r²SCAN+U gives LiBaCeBr6 (P-31c) an E_hull of 45 meV per atom and a theoretical density of 3.91 g cm⁻³.
DFT-r2SCAN gives the lithium copper phosphide Li2CuP (P63/mmc) a K0 of 64 GPa.
r²SCAN with HSE06 band edges predicts that Al at the Si position in CaO6Si2Zn clinopyroxene has a ZPL (e⁻ capture at q = 0) of 4.45 eV, a Franck-Condon shift dFC for capture of an electron by a center of charge 0 of 1.18 eV, a ⟨ħω⟩ (e⁻ capture, initial q = 0) of 68 meV, a lower-bound estimate of the Huang–Rhys parameter S for electron trapping in charge state 0 of 17.3, a classical barrier for nonradiative electron capture in the 0 charge state of 2.28 eV and an emission maximum assuming radiative electron capture by a center of charge 0 of 3.27 eV.
r²SCAN+rVV10 and HSE06 gives intermetallic KMnBi (P4/nmm) a static k value of 11.1.
DFT-PBEsol gives Bi substituting for Sn in Zr6PdSn2 (P31m) (1 in 6) a near-Fermi-level density of states (DOS, window half-width ≈ 0.4 eV) of 0.963 states/eV per atom.
DFT-r2SCAN gives intermetallic Nb4Sn3 (I4/mmm) a heat of formation of -0.15 eV per atom.
DFT-HSE06 gives the H interstitial in ordered PbZr0.5Ti0.5O3 (R3m) a zero-phonon line energy E_ZPL for capture of a hole by the defect with charge 0 of 3.25 eV, a Franck–Condon shift for hole capture at charge 0 of 0.82 eV, an average phonon energy for hole capture in charge state 0 of 80 meV, a lower limit of the Huang-Rhys parameter for hole capture at q = 0 of 10.3, a classical energy barrier for hole capture by multiphonon emission at charge 0 of 1.79 eV and a PL band maximum ħω_max for radiative capture of a VBM hole in charge state 0 of 2.43 eV.
DFT-r2SCAN predicts that intermetallic CaMg4In5 (P4/mmm) has a principal EFG component Vzz at the Ca site of -0.69 ×10²¹ V/m², an asymmetry parameter η of the Ca EFG tensor of 0.00, an abs(CQ) for Ca of 0.678 MHz and a Ca NQR frequency ν_NQR (highest line) of 0.145 MHz.
r²SCAN+rVV10 predicts that NH4AgWS4 (I-4) has an energy separation ΔE to the next valence band of 0.00 eV.
r²SCAN+D3(BJ) predicts that LuHI (R-3m) has a minimum optical phonon frequency ω_min at the Γ point (imaginary modes negative) of 50.45 1/cm.
DFT-r2SCAN predicts that the hafnium iron silicide Hf4FeSi (P4/mcc) has a ħω_p of 2.54 eV, a root-mean-square Fermi velocity of 2.91 ×10⁵ m/s, a ρλ of 25.6 ×10⁻¹⁶ Ω m², a minimum unscreened plasma frequency of 1.96 eV, a maximum plasma frequency of 3.41 eV and a product of bulk resistivity and mean free path (ρ0λ) along the optimal axis of 16.2 ×10⁻¹⁶ Ω m².
Measurements on Y2WO6 (P2/c) find a formation enthalpy of -2929 kJ/mol. Measurements on Y2WO6 (P21/m) find a density of 6630 kg/m³. DFT-r2SCAN gives the yttrium tungsten oxide Y2WO6 (P212121) an E_hull of 25 meV per atom, a cohesive energy of 6.99 eV per atom, a theoretical density of 6.51 g cm⁻³ and a formation energy per atom including spin-orbit coupling of -3.290 eV per atom.
DFT-r2SCAN gives Cr3Pd12Cu (P4/mmm) a principal EFG component Vzz at the Cu site of 0.28 ×10²¹ V/m², an asymmetry parameter η of the Cu EFG tensor of 0.00, an abs(CQ) for Cu of 1.46 MHz and a Cu NQR frequency ν_NQR (highest line) of 0.732 MHz.
DFT-HSE06 predicts that BaPdAsO6 (P312) has a near-Fermi-level density of states (DOS, window half-width ≈ 0.2 eV) of 0.440 states/eV per atom.
B3LYP gives AlCa3O12TbTi3 (Pc) (remark: 4f levels left out) a calculated band gap in the presence of spin-orbit coupling of 4.67 eV.
DFT-HSE06 gives Hg2MgZn3S6 (Cm) (+6.75% shear strain between [001] and [010]) a minimum optical phonon frequency ω_min at the Γ point (imaginary modes negative) of 26.78 1/cm.
Measurements on Rh2O3 (phase not stated) find a formation enthalpy of -91.5 kcal/mol, or -0.794 eV/atom (298 K). DFT-PBEsol gives Rh2O3 (R-3c) a heat of formation of -0.75 eV per atom.
DFT-r2SCAN predicts that the magnesium ruthenium iridium boride Mg2RuIr5B2 (P4/mbm) has an orbital-resolved DOS at EF for Ru 4d (eV⁻¹ per Ru atom) of 0.69, an orbital-resolved DOS at EF for Ir 5d (eV⁻¹ per Ir atom) of 0.28 and an orbital-resolved DOS at EF for B 2p (eV⁻¹ per B atom) of 0.13.
r²SCAN+rVV10 gives GdFe(CN)6·4H2O (Cmcm) a mean Gd on-site force constant of 237 N/m, a mean Fe on-site force constant of 529 N/m, a mean C on-site force constant of 721 N/m, a mean O on-site force constant of 576 N/m, a mean N on-site force constant of 649 N/m and a mean H on-site force constant of 273 N/m.
DFT-r2SCAN gives B15CaGd2K7O30 (R32) a VBM offset between the two spin channels of 0.11 eV and an opposite-spin conduction band edge above the CBM of 0.00 eV.
Measurements on VO2 (monoclinic M1, P21/c) find a band gap of 0.6 eV. DFT-HSE06 gives rutile VO2 (P42/mnm) a calculated bandgap of 1.93 eV.
r²SCAN+U predicts that double perovskite La2MnO6Ti has a La 5d electron count per atom (filled states) of 1.2, a mean energy of the filled lanthanum 5d states measured from the valence band edge of -3.99 eV, a La 4f electron count per atom (filled states) of 0.2, a mean energy of the filled lanthanum 4f states measured from the valence band edge of -3.01 eV, a Mn 3d electron count per atom (filled states) of 5.2 and a mean energy of the filled manganese 3d states measured from the valence band edge of -2.46 eV.
DFT-PBEsol predicts that intermetallic Ti2Sn (P63/mmc) has a C33 of 269.4 GPa, a C44 of 54.27 GPa, an isotropic Poisson ratio (VRH) of 0.280, a longitudinal sound velocity vl (polycrystalline) of 5.619 km s⁻¹, a vt (polycrystal) of 3.108 km s⁻¹ and an elastic Debye temperature θD of 395.7 K.
DFT-r2SCAN gives the (010) surface of CaPdSi (P21/c) (ending in CaPdSi over CaPdSi) a mean tensile surface stress (τ11 + τ22)/2 of 0.8 N/m.
r²SCAN+rVV10 predicts that HgInPSe (R3m) has an elastic modulus c11 of 94.6 GPa, an elastic modulus c12 of 42.1 GPa, an elastic modulus c13 of 42.3 GPa, an elastic modulus c33 of 115 GPa, an elastic modulus c44 of 19.4 GPa and an elastic modulus c14 of -8.7 GPa.
DFT-r2SCAN predicts that the (100) surface of Nd2TiVO6 (C2/c) (remark: perhaps lowered by a distortion) has a surface energy σ of 1.42 J/m^2.
DFT-HSE06 predicts that Cs4GeP4Se12 (Pca21) (remark: it relaxed far from the starting structure) has a calculated smallest direct band-gap energy Eg,dir of 2.50 eV.
DFT-r2SCAN gives B4C (Cm) an elastic modulus c46 of 36.0 GPa.
r²SCAN+U gives CuCr(PO4)2 (P21/m) (at 300 K) a lattice contribution to the thermal conductivity along a within one grain of size 100 nm of 5.0 W/m-K, an intragrain lattice thermal conductivity along b for a grain size of 100 nm of 5.6 W/m-K and a c-axis lattice thermal conductivity of a single 100 nm grain of 4.8 W/m-K.
DFT-r2SCAN gives Y5Rh2Sn (I4/mcm) a CIELAB lightness L* of 76, a color coordinate a* of 1, a CIELAB b* of 1 and a C* (CIELAB color) of 2.
DFT-r2SCAN predicts that intermetallic Y2PtAuGa4 (Amm2) has an optical dielectric constant (real part, 633 nm) of 1.7 and an imaginary part of the relative permittivity at 633 nm of 24.
r²SCAN+rVV10 predicts that Co3IrTe8 (C2/m) has an elastic modulus c11 of 55.7 GPa, an elastic modulus c12 of 31.5 GPa, an elastic modulus c13 of 31.7 GPa, an elastic modulus c22 of 133 GPa, an elastic modulus c23 of 56.7 GPa and an elastic modulus c33 of 133 GPa.